compound; theory; AFQMC atomic volume [Å3/atom]; AFQMC bulk modulus [GPa]; experiment
post-perovskite MgNaF3; AFQMC on the volume (with the RPA's size correction and r2SCAN's curve); 10.96; 67; "bulk modulus = 54 GPa (powder, high-pressure XRD equation of state extrapolated to zero pressure); MgNaF3 (Pnma): volume = 11.17 Å³/atom (125 K, diffraction)"